According to PBEsol, harmonic, triclinic Ag1 Au1 Hg2 O4 (space group P-1) has a ratio of the lowest phonon gap's upper edge to its lower (1 if there is no gap) by PBEsol of 1.01, a zero-point energy by PBEsol of 47.4 meV per atom and a vibrational entropy at 298 K by PBEsol of 260.0 J/(mol K). According to PBEsol, harmonic, Li2ICl (space group P-4m2) has a ratio of the lowest phonon gap's upper edge to its lower (1 if there is no gap) by PBEsol of 1.78, a zero-point energy by PBEsol of 35.7 meV per atom and a vibrational entropy at 298 K by PBEsol of 140.4 J/(mol K). According to PBEsol, harmonic, LiBeSb (space group F-43m) (element: Sb) has a ratio of the lowest phonon gap's upper edge to its lower (1 if there is no gap) by PBEsol of 1.71, a zero-point energy by PBEsol of 53.9 meV per atom, a vibrational entropy at 298 K by PBEsol of 69.3 J/(mol K), a mean frequency of Sb's vibrations by PBEsol of 123 cm⁻¹, a mean force constant of Sb by PBEsol of 133 N/m and a root-mean-square displacement of Sb along one axis at 0 K by PBEsol of 0.0356 Å. At the PBEsol, harmonic level, BaSnH (space group Cmcm) shows a ratio of the lowest phonon gap's upper edge to its lower (1 if there is no gap) by PBEsol of 1.32, a zero-point energy by PBEsol of 55.1 meV per atom and a vibrational entropy at 298 K by PBEsol of 103.8 J/(mol K). According to PBEsol, harmonic, cubic Ca2 H6 Ir1 (space group Fm-3m) (element: H) has a ratio of the lowest phonon gap's upper edge to its lower (1 if there is no gap) by PBEsol of 1.19, a zero-point energy by PBEsol of 140.2 meV per atom, a vibrational entropy at 298 K by PBEsol of 121.5 J/(mol K), a mean frequency of H's vibrations by PBEsol of 1053 cm⁻¹, a mean force constant of H by PBEsol of 76 N/m and a root-mean-square displacement of H along one axis at 0 K by PBEsol of 0.1379 Å. According to PBEsol, harmonic, KNaF2 (space group Fd-3m) (element: K) has a ratio of the lowest phonon gap's upper edge to its lower (1 if there is no gap) by PBEsol of 1, a zero-point energy by PBEsol of 33.9 meV per atom, a vibrational entropy at 298 K by PBEsol of 122.4 J/(mol K), a harmonic heat capacity at 298 K by PBEsol of 93.2 J/(mol K), a mean frequency of K's vibrations by PBEsol of 151 cm⁻¹ and a root-mean-square displacement of K along one axis at 298 K by PBEsol of 0.119 Å. At the PBEsol, harmonic level, tetragonal Nb1 O5 S1 Sr2 Ti1 (space group P4mm) shows a ratio of the lowest phonon gap's upper edge to its lower (1 if there is no gap) by PBEsol of 1, a zero-point energy by PBEsol of 54.9 meV per atom and a vibrational entropy at 298 K by PBEsol of 229 J/(mol K). According to PBEsol, harmonic, orthorhombic K1 Nb1 O6 W1 (space group Pmn21) has a ratio of the lowest phonon gap's upper edge to its lower (1 if there is no gap) by PBEsol of 1.21, a zero-point energy by PBEsol of 65.5 meV per atom, a vibrational entropy at 298 K by PBEsol of 180.9 J/(mol K) and a harmonic heat capacity at 298 K by PBEsol of 173.7 J/(mol K). At the PBEsol, harmonic level, rutile nickel fluoride (NiF2) (space group P42/mnm) shows a ratio of the lowest phonon gap's upper edge to its lower (1 if there is no gap) by PBEsol of 1, a zero-point energy by PBEsol of 52.4 meV per atom and a vibrational entropy at 298 K by PBEsol of 66.3 J/(mol K). In experiments on it, the standard entropy is 73.59 J/(mol K) (298.15 K, evaluated compilation). At the PBEsol, harmonic level, orthorhombic C4 O7 Ti2 (space group Cmmm) shows a ratio of the lowest phonon gap's upper edge to its lower (1 if there is no gap) by PBEsol of 1.21, a zero-point energy by PBEsol of 105.2 meV per atom and a vibrational entropy at 298 K by PBEsol of 202 J/(mol K). At the PBEsol, harmonic level, orthorhombic Ac2 Cs1 Cu1 S3 Se1 (space group Cmcm) (element: Cu) shows a ratio of the lowest phonon gap's upper edge to its lower (1 if there is no gap) by PBEsol of 1.04, a zero-point energy by PBEsol of 25.1 meV per atom, a vibrational entropy at 298 K by PBEsol of 328.8 J/(mol K), a mean frequency of Cu's vibrations by PBEsol of 93 cm⁻¹, a mean force constant of Cu by PBEsol of 42 N/m and a root-mean-square displacement of Cu along one axis at 0 K by PBEsol of 0.0606 Å. According to PBEsol, harmonic, SmRh6InB2 (space group Fm-3m) has a ratio of the lowest phonon gap's upper edge to its lower (1 if there is no gap) by PBEsol of 1.86, a zero-point energy by PBEsol of 42.4 meV per atom, a vibrational entropy at 298 K by PBEsol of 314 J/(mol K) and a harmonic heat capacity at 298 K by PBEsol of 218 J/(mol K). According to PBEsol, harmonic, tetragonal Cu1 Pt2 Zn1 (space group P4/mmm) (element: Zn) has a ratio of the lowest phonon gap's upper edge to its lower (1 if there is no gap) by PBEsol of 1, a zero-point energy by PBEsol of 26.6 meV per atom, a vibrational entropy at 298 K by PBEsol of 148.4 J/(mol K), a mean frequency of Zn's vibrations by PBEsol of 172 cm⁻¹, a mean force constant of Zn by PBEsol of 121 N/m and a root-mean-square displacement of Zn along one axis at 0 K by PBEsol of 0.0414 Å. According to PBEsol, harmonic, hexagonal Ru1 Sb1 Zr1 (space group P63mc) (element: Sb) has a ratio of the lowest phonon gap's upper edge to its lower (1 if there is no gap) by PBEsol of 1, a zero-point energy by PBEsol of 27.7 meV per atom, a vibrational entropy at 298 K by PBEsol of 107.7 J/(mol K), a mean frequency of Sb's vibrations by PBEsol of 154 cm⁻¹, a mean force constant of Sb by PBEsol of 195 N/m and a root-mean-square displacement of Sb along one axis at 0 K by PBEsol of 0.0338 Å. According to PBEsol, harmonic, hexagonal Os1 Sn1 Zr1 (space group P-62m) (element: Sn) has a ratio of the lowest phonon gap's upper edge to its lower (1 if there is no gap) by PBEsol of 1, a zero-point energy by PBEsol of 27.1 meV per atom, a vibrational entropy at 298 K by PBEsol of 108.3 J/(mol K), a mean frequency of Sn's vibrations by PBEsol of 157 cm⁻¹, a mean force constant of Sn by PBEsol of 191 N/m and a root-mean-square displacement of Sn along one axis at 0 K by PBEsol of 0.0326 Å. At the PBEsol, harmonic level, rhombohedral sodium orthovanadate (Na3VO4) (space group R3c) shows a ratio of the lowest phonon gap's upper edge to its lower (1 if there is no gap) by PBEsol of 1.2, a zero-point energy by PBEsol of 60.3 meV per atom, a vibrational entropy at 298 K by PBEsol of 190.4 J/(mol K) and a harmonic heat capacity at 298 K by PBEsol of 158.4 J/(mol K). When Na3VO4 (phase not stated) is measured, the standard entropy is 190 J/(mol K) (298 K) and the heat capacity is 164.85 J/(mol K) (298 K). According to PBEsol, harmonic, ThSi2-type BaGe2 (space group I41/amd) has a ratio of the lowest phonon gap's upper edge to its lower (1 if there is no gap) by PBEsol of 1.32, a zero-point energy by PBEsol of 20.4 meV per atom and a vibrational entropy at 298 K by PBEsol of 130.8 J/(mol K). At the PBEsol, harmonic level, cubic Th1 Tl3 (space group Pm-3m) shows a ratio of the lowest phonon gap's upper edge to its lower (1 if there is no gap) by PBEsol of 1, a zero-point energy by PBEsol of 13.4 meV per atom, a vibrational entropy at 298 K by PBEsol of 211.2 J/(mol K) and a harmonic heat capacity at 298 K by PBEsol of 98.8 J/(mol K). At the PBEsol, harmonic level, cubic Cu1 S4 Zr2 (space group Fd-3m) (element: Cu) shows a ratio of the lowest phonon gap's upper edge to its lower (1 if there is no gap) by PBEsol of 1.12, a zero-point energy by PBEsol of 39.7 meV per atom, a vibrational entropy at 298 K by PBEsol of 201.6 J/(mol K), a mean frequency of Cu's vibrations by PBEsol of 146 cm⁻¹, a mean force constant of Cu by PBEsol of 95 N/m and a root-mean-square displacement of Cu along one axis at 0 K by PBEsol of 0.0467 Å. According to PBEsol, harmonic, hexagonal titanium monotelluride (TiTe) (space group P-6m2) (element: Te) has a ratio of the lowest phonon gap's upper edge to its lower (1 if there is no gap) by PBEsol of 1.24, a zero-point energy by PBEsol of 34.0 meV per atom, a vibrational entropy at 298 K by PBEsol of 62.0 J/(mol K), a mean frequency of Te's vibrations by PBEsol of 140 cm⁻¹, a mean force constant of Te by PBEsol of 167 N/m and a root-mean-square displacement of Te along one axis at 0 K by PBEsol of 0.0328 Å. At the PBEsol, harmonic level, tetragonal Ca1 H4 Pd2 Sr1 (space group P4/mmm) shows a ratio of the lowest phonon gap's upper edge to its lower (1 if there is no gap) by PBEsol of 3, a zero-point energy by PBEsol of 88.8 meV per atom, a vibrational entropy at 298 K by PBEsol of 171.2 J/(mol K) and a harmonic heat capacity at 298 K by PBEsol of 128.0 J/(mol K). At the PBEsol, harmonic level, monoclinic B2 K1 Nb1 O6 (space group Cc) shows a ratio of the lowest phonon gap's upper edge to its lower (1 if there is no gap) by PBEsol of 1.25, a zero-point energy by PBEsol of 92.9 meV per atom and a vibrational entropy at 298 K by PBEsol of 196 J/(mol K). According to PBEsol, harmonic, orthorhombic potassium oxalate (K2C2O4) (space group Pbam) (element: K) has a ratio of the lowest phonon gap's upper edge to its lower (1 if there is no gap) by PBEsol of 1.46, a zero-point energy by PBEsol of 91.1 meV per atom, a vibrational entropy at 298 K by PBEsol of 189.6 J/(mol K), a harmonic heat capacity at 298 K by PBEsol of 136.8 J/(mol K), a mean frequency of K's vibrations by PBEsol of 121 cm⁻¹ and a root-mean-square displacement of K along one axis at 298 K by PBEsol of 0.143 Å. According to PBEsol, harmonic, hexagonal B1 Ni4 P1 (space group P-6) has a ratio of the lowest phonon gap's upper edge to its lower (1 if there is no gap) by PBEsol of 1.06, a zero-point energy by PBEsol of 50.1 meV per atom and a vibrational entropy at 298 K by PBEsol of 142.8 J/(mol K).